1. zinc germanate (Pbam, #55): r2SCAN meta-GGA atomic volume 10.2 Å^3/atom [measured: Zn2GeO4 (R-3): volume 13.41 Å³/atom (diffraction)]
2. monoclinic sodium hydroxide, (010) surface, 10.1 Å film: HSE06@PBE surface IP 5.64 eV
3. molybdenum triboride (R-3m, #166): r2SCAN meta-GGA G-modulus 234 GPa, Young's modulus of elasticity 548 GPa
4. Na2TiO3 (C2/m, #12): r2SCAN meta-GGA density 3.60 g cm⁻³, decomposition energy (negative if stable) 6 meV per atom, cohesive energy (E_coh) 5.22 eV atom⁻¹ [measured: Na2TiO3 (phase not stated): density 3.19 g/cm³]
5. w-boron nitride (P6_3mc, #186): DFT (PBEsol) lowest ω_opt(Γ) (< 0 if imaginary) 468.0 cm-1, orientation-averaged phonon thermal conductivity at 300 K 726.4 W m-1 K-1, in-plane (⊥ c) lattice thermal conductivity at 300 K 740.7 W m-1 K-1, c-axis lattice thermal conductivity at 300 K 698.0 W m-1 K-1, κl,avg (300 K, no isotope scattering) 1348 W m-1 K-1 [measured: BN (h-BN, P63/mmc): thermal conductivity 602 W/(m K) (in the basal plane, 298 K, trilayer, uncertainty 247); BN (hexagonal, P63/mmc): thermal conductivity 3 W/(m K) (along c, approximate value); BN (zincblende, F-43m): thermal conductivity 7.6 W/(cm K) (298 K)]
6. tetragonal lead titanate, +2% biaxial strain in the (001) plane, other dimensions held: DFT (PBEsol) mean nearest-neighbour distance 2.000 Å, shortest Pb nearest-neighbour distance 2.493 Å, d_max from Pb to its first coordination shell 2.851 Å
7. Rb5OI2Br (P4/mmm, #123): r2SCAN+rVV10 density 3.58 g cm⁻³, decomposition energy (negative if stable) 28 meV per atom, cohesive energy (E_coh) 2.84 eV atom⁻¹
8. CuCrF6 (R-3, #148): r2SCAN+U density 4.31 g cm⁻³, decomposition energy (negative if stable) -28 meV per atom
9. silver(II) oxide (Cccm, #66): r2SCAN meta-GGA density 7.80 g cm⁻³, decomposition energy (negative if stable) 25 meV per atom, cohesive energy (E_coh) 2.99 eV atom⁻¹, Fermi-level density of states 0.47 per eV per atom [measured: AgO (P21/c): density 7.483 g/cm³ (298 K)]
10. loellingite iron diarsenide, +3% uniaxial strain along [100], other dimensions held: DFT (PBEsol) calculated minimum direct band gap 0.432 eV
11. Ba2YGaTe5 (Cmc21): DFT (PBE) atomic volume 36.5 Å^3/atom [measured: volume 34.73 Å³/atom (153 K, diffraction)]
12. NaYGeSe4 (P2_1/m, #11): r2SCAN meta-GGA ΔEf -1.21 eV atom⁻¹
13. orthorhombic Ti3Sn: DFT (PBE) G-modulus 52 GPa, Young's modulus of elasticity 135 GPa
14. Pb2VTcO6 (P4/mbm, #127): r2SCAN meta-GGA calculated bandgap energy 0.55 eV
15. fourfold vacancy beside Ti in polar HfO2 at Δμ(O) = −2 eV: r2SCAN (Freysoldt) defect relaxation energy for the first captured electron 1.03 eV, optical detrapping energy of the first captured electron 3.32 eV, E_binding 0.407 eV
16. HfMoP (P-62m, #189): r2SCAN meta-GGA electrical resistivity at 300 K 43.7 uOhm cm
17. B2P3 (Cm, #8): HSE06 hybrid DFT calculated lowest direct bandgap 1.56 eV
18. TaWSi (P3m1, #156), on the lattice of TaNbSi: r2SCAN meta-GGA DOS near EF (about ±0.2 eV) 0.495 states/eV per atom, average vF 6.161 10⁵ m/s, Drude ħω_p (rms average over x, y and z) 5.527 eV, ab-plane unscreened plasma frequency 5.510 eV, ωp ∥ c 5.560 eV, direction-averaged ρλ 10.74 10⁻¹⁶ Ω m²
19. nickeline (nickel arsenide) (P6_3/mmc, #194): DFT (PBEsol) atomic volume 13.9 Å^3/atom [measured: volume 14.07 Å³/atom (diffraction)]
20. Cu8(AsPO7)(P2O7)3 (P1, #1): r2SCAN meta-GGA ΔEf -1.72 eV atom⁻¹
21. RhCuAl2 (P4/mmm, #123): PET-OMat-S (machine-learned potential) atomic volume 13.4 Å^3/atom
22. chalcopyrite lithium gallium telluride: HSE06 hybrid DFT calculated lowest direct bandgap 2.57 eV [measured: band gap 2.41 eV (chalcopyrite, single crystal, 298 K)]
23. MgAgP (F-43m, #216): PET-OMAD-S (machine-learned potential) (remark: without LO-TO splitting) maximum zone-center phonon frequency (no LO-TO splitting) 221 cm-1
24. LaThAsN4 (P2_1, #4): r2SCAN+rVV10 atomic volume 15.5 Å^3/atom
25. AlBN2 (R3m): DFT (PBE) atomic volume 8.3 Å^3/atom
26. gallium selenide (C2/m, #12): r2SCAN+rVV10 atomic volume 25.7 Å^3/atom [measured: GaSe (P63/mmc): volume 24.24 Å³/atom (diffraction)]
27. nickel tantalate (P4_2/mnm, #136): r2SCAN+U maximum magnetic moment on an individual atom 1.71 μ_B, volume magnetization μ0M 0.00 T, energy of the lowest non-ferromagnetic order relative to the ferromagnetic state -4 meV per magnetic atom [measured: ordered moment 1.6 μB (for Ni, 1.5 K, neutron powder diffraction)]
28. aluminum phosphate (R-3m, #166): r2SCAN+rVV10 ΔEf -2.85 eV atom⁻¹ [measured: AlPO4 (phase not stated): formation enthalpy -1733.8 kJ/mol, or -2.9949 eV/atom (single crystal, 298 K)]
29. Na2(N3)(OCN) (R3m): r2SCAN meta-GGA atomic volume 14.1 Å^3/atom
30. ordered SrZr0.5Ti0.5O3 (Fm-3m, #225): r2SCANh calculated lowest direct bandgap 3.79 eV, density 5.27 g cm⁻³, decomposition energy (negative if stable) 25 meV per atom
31. Li2NbVO4 (P63/mmc): r2SCAN meta-GGA (remark: the magnetic order is undecided) net magnetization 0.00 μB per atom
32. CaSiB (P-6m2, #187): r2SCAN, for the best-conducting or the mean polarisation photon energy at which the interband ε2 reaches 1 for the best-conducting or the mean polarization 1.04 eV